DFT results

Zr5O2 in C2/c
functional: DFT-r2SCAN
zirconium 4d occupation number per atom: 2.9
Zr 4d-band center vs. E_F (occupied states): -1.79 eV
oxygen 2p occupation number per atom: 4.8
O 2p-band center vs. E_F (occupied states): -7.02 eV

Y6CN2S2 in C2/m
functional: DFT-r2SCAN
sulfur 3p occupation number per atom: 4.6
S 3p-band center vs. E_F (occupied states): -5.21 eV

Sc3Rh2Ga in P4/mmm
functional: DFT-r2SCAN
small-sphere absorption in water over the 400–700 nm range: 19 μm²/μm³
small-sphere absorption in water over the 700–1350 nm range: 5.7 μm²/μm³

A15 Fe in Pm-3n
functional: DFT-r2SCAN
elastic tensor component C11: 348 GPa
elastic tensor component C12: 76.1 GPa
elastic tensor component C44: 45.6 GPa

PbGa2O5 in Cmcm, wavelength: 355, thickness: 2000, diameter: 80, bias: 5, gap: HSE06, bands: semilocal, permittivity: 15
functional: HSE06, with r²SCAN's spin-orbit correction
remark: with an input set by hand
calculated energy gap of the photodiode's absorbing layer: 2.36 eV

YbGa2Se4 in Cccm
functional: r²SCAN+rVV10
elastic tensor component C11: 116 GPa
elastic tensor component C12: 24.3 GPa
elastic tensor component C13: 23.5 GPa
elastic tensor component C22: 69.9 GPa
elastic tensor component C23: 18.1 GPa
elastic tensor component C33: 76.4 GPa

monoclinic HfO2, fluorine interstitial defect next to a substitutional silicon impurity at the hafnium site
functional: DFT-HSE06
remark: Si_Hf–F_i(+2) can rearrange into a lower defect; Si_Hf–F_i can rearrange into a lower defect; the host may rearrange around Si_Hf–F_i(+2); F_i(+1) can rearrange into a lower defect; F_i can rearrange into a lower defect
pair binding energy (Fermi level at the host's own trapped hole's level, energy cost of separating the pair): 0.32 eV

C9H14Br4 in P-1
functional: DFT-HSE06
calculated E_g (direct): 4.68 eV
calculated band gap including spin-orbit coupling: 4.59 eV

BaCrN3 in P2_1/m
functional: DFT-r2SCAN
magnetic moment on the chromium atom: 1.13 μ_B

zinc-blende CrN
functional: DFT-r2SCAN
slope of ln(magnetic moment) vs. ln(volume): 0.96
B: 222 GPa
experiment: CrN (Pnma): bulk modulus 262 GPa (powder, 295 K, synchrotron XRD in a diamond-anvil cell)

non-crystalline Sn27In7.6O65.4
functional: r²SCAN+rVV10
remark: a learned potential made the glass
mass density ρ_m: 6.495 g/cm3
elastic modulus: 116.445 GPa
mean cationic coordination number ⟨CN⟩: 5.794
average bond distance: 2.085 Å
formation energy: -1.734 eV atom⁻¹

MgScZr2 in P4mm, (110) surface, 6.7 Å film
functional: DFT-r2SCAN
average nearest-neighbor distance: 3.030 Å
geometric slab thickness excluding atomic radii: 4.631 Å
minimum nearest-neighbour distance: 2.982 Å

ZrSeS in P2_1/m
functional: r²SCAN+rVV10
in-plane electron mass: 0.57 m₀
electron DOS mass m_de: 1.5 m₀
conduction band effective density of states N_c at 300 K: 4.7e+19 per cm³
spacing of the two lowest CBs: 0.00 eV
valence-band hole effective mass: 0.72 m₀
effective mass of holes within the layers: 2.3 m₀

Zr4BiSbP2 in P-6m2
functional: DFT-r2SCAN
Zr 4d partial density of states at the Fermi level per eV per Zr atom: 0.44
Bi 6s partial density of states at the Fermi level per eV per Bi atom: 0.007
Bi 6p partial density of states at the Fermi level per eV per Bi atom: 0.047
Sb 5s partial density of states at the Fermi level per eV per Sb atom: 0.005
Sb 5p partial density of states at the Fermi level per eV per Sb atom: 0.041
P 3p partial density of states at the Fermi level per eV per P atom: 0.022

AlVO4 in C2/m, substitutional nitrogen impurity at the oxygen site, site 4i at 0.14 0 0.01
functional: r²SCAN with HSE06 band edges
remark: further charges may be stable
number of unpaired spins in charge state +3: 0.00
number of unpaired spins in charge state +2: 1
number of unpaired spins in charge state -1: 0.00

K2LiCu2Cl6 in C2/m
functional: DFT-HSE06
calculated VBM–CBM gap: 0.0 eV

Sr2LaUO6 in P2_1/c
functional: r²SCAN+U
magnetization M: 0.1 μB/atom

Cs2KNbBr6 in C2/m
functional: r²SCAN+rVV10
E_hull: 46 meV/atom
cohesive energy of the solid: 3.46 eV atom⁻¹
mass per unit volume: 3.99 g/cm3

SrFeTeO6 in C2, at 600 K
functional: r²SCAN+U
ω at 50% κ_ph accumulation: 70 cm-1
ω at 90% κ_ph accumulation: 273 cm-1

AgScS2O8 in C2/m
functional: MACE-MPA-0 (machine-learned potential)
heat of formation: -1.9 eV atom⁻¹

LaTa3O9 in C2/m, electrons in the conduction band
functional: r²SCAN+SOC
peak τ-scaled power factor σS²/τ at 300 K: 11 ×10¹⁰ W/(m K² s)
peak τ-scaled power factor σS²/τ at 600 K: 25 ×10¹⁰ W/(m K² s)
peak τ-scaled power factor σS²/τ at 900 K: 38 ×10¹⁰ W/(m K² s)

Zn2InGa9 in I4_1/amd
functional: DFT-r2SCAN
product of resistivity and electron mean free path along the least favourable axis: 14.5 ×10⁻¹⁶ Ω m²

LaAu4In2 in I4/mmm
functional: vdW-DF2
heat of formation: -0.5 eV atom⁻¹

Nb2Se2ICl in Imm2
functional: r²SCAN+rVV10
minimum niobium–selenium bond distance d_min: 2.50 Å
minimum niobium–chlorine bond distance d_min: 2.71 Å
minimum niobium–iodine bond distance d_min: 3.00 Å

Cd4Te3Se in P-43m, selenium vacancy
functional: DFT-HSE06
remark: further charges may be stable
(2+/0) transition level above the valence band: 1.11 eV
(2+/0) transition level below the conduction band: 0.33 eV

ZrS3 in P2_1/m
functional: r²SCAN+SOC
σ/τ at zero doping and T = 900 K: 0.0015 ×10¹⁸ per Ω m s

Li4PbCu3F12 in Im-3
functional: DFT-r2SCAN
E_hull: 0.0 meV/atom
cohesive energy of the solid: 4.06 eV atom⁻¹
mass per unit volume: 5.25 g/cm3
formation energy with SOC: -2.475 eV atom⁻¹

alpha-CdP2
functional: TASK
reciprocal of the direction-averaged inverse hole effective mass: 0.548 m₀

Cu2Al2S2TeSe in P1
functional: DFT-HSE06
calculated minimum direct band gap: 2.315 eV

Sc3Cu4Si2 in P-62m
functional: rev-vdW-DF2
density of states N(E) averaged over approximately E_F ± 0.4 eV: 0.541 states/eV per atom

Ge4TeSe3 in R3m
functional: r²SCAN+rVV10
average linear thermal expansion coefficient at 200 K: 11.4 ppm/K
average linear thermal expansion coefficient at 300 K: 11.5 ppm/K
average linear thermal expansion coefficient at 400 K: 11.6 ppm/K
average linear thermal expansion coefficient at 500 K: 11.6 ppm/K
average linear thermal expansion coefficient at 700 K: 11.6 ppm/K
average linear thermal expansion coefficient at 1000 K: 11.6 ppm/K

Ti3MnFe2C in Fd-3m
functional: DFT-r2SCAN
mass per unit volume: 5.98 g/cm3
cohesive energy of the solid: 5.25 eV atom⁻¹
DOS at the Fermi level: 0.76 per eV per atom